Simulation summary

Compound & Space group & System & Functional & Result \\
\hline
C4H6N8S2 & P21/c & - & r2SCAN+rVV10 & energy above the hull (EAH) 337 meV atom⁻¹; cohesive energy E$_{c}$ 4.31 eV atom⁻¹; mass density 1.76 g/cc \\
Gd$_{5}$Sc$_{3}$O$_{12}$ & R-3 & site: Gd1 & PBEsol ΔSCF, scaled to measurement & estimated energy of the first Ce³⁺ 4f–5d absorption band 2.32 eV \\
SrBr$_{2}$·2H$_{2}$O & C2/c & - & r2SCAN & electron effective mass 0.36 mₑ \\
Dy$_{2}$CF$_{2}$ & P-3m1 & face: (0 0 1) & r2SCAN & average surface energy of the equilibrium crystal shape 0.66 J/m^2; Wulff area fraction of the main facet family 53 %; flatness of the minimum-surface-energy crystal shape 2.6; elongation ratio of the Wulff shape 1; sphericity of the Wulff shape 0.73; ΔE$_{f}$ (5 nm particle) -2.637 eV atom⁻¹ \\